{"formula": "Lu4S5", "sg": "I4/m", "case": "wavelength: 633, thickness: 200", "xc": "PBEsol, from the optical spectrum", "Drude plasma frequency [eV]": 4.48}
{"formula": "NbSeS", "sg": "P63mc", "xc": "r2SCAN+rVV10, from the optical spectrum", "Drude plasma frequency [eV]": 1.66}
{"formula": "In3Pd4Mg", "sg": "Im-3m", "xc": "r2SCAN, from the optical spectrum", "Drude plasma frequency [eV]": 7.68}
{"formula": "TlCs2Po6", "sg": "I4/mmm", "xc": "r2SCAN+rVV10, from the optical spectrum", "Drude plasma frequency [eV]": 6.49}
{"formula": "AlZr2C MAX phase", "sg": "P63/mmc", "xc": "r2SCAN+rVV10, from the optical spectrum", "Drude plasma frequency [eV]": 3.92}
{"formula": "ZnCa", "sg": "Pm-3m", "xc": "r2SCAN, from the optical spectrum", "Drude plasma frequency [eV]": 6.32}
{"formula": "SrSbSeIF", "sg": "P4/nmm", "xc": "r2SCAN, from the optical spectrum", "Drude plasma frequency [eV]": 5.39}
{"formula": "Al3MgSr2", "sg": "P63/mmc", "xc": "r2SCAN, from the optical spectrum", "Drude plasma frequency [eV]": 4.28}
{"formula": "SnAg6Mg", "sg": "P-6m2", "xc": "r2SCAN, from the optical spectrum", "Drude plasma frequency [eV]": 6.83}
{"formula": "Mg2Pd", "sg": "Pnma", "xc": "r2SCAN, from the optical spectrum", "Drude plasma frequency [eV]": 6.46}
{"formula": "SnCa3N", "sg": "Pnma", "case": "wavelength: 633, thickness: 10", "xc": "r2SCAN+rVV10, from the optical spectrum", "Drude plasma frequency [eV]": 3.03}
{"formula": "2Ha-TaSe2", "expt.": "plasma energy = 0.746 eV (single crystal, along c, polarised reflectivity)", "xc": "r2SCAN, from the optical spectrum", "Drude plasma frequency [eV]": 2.92}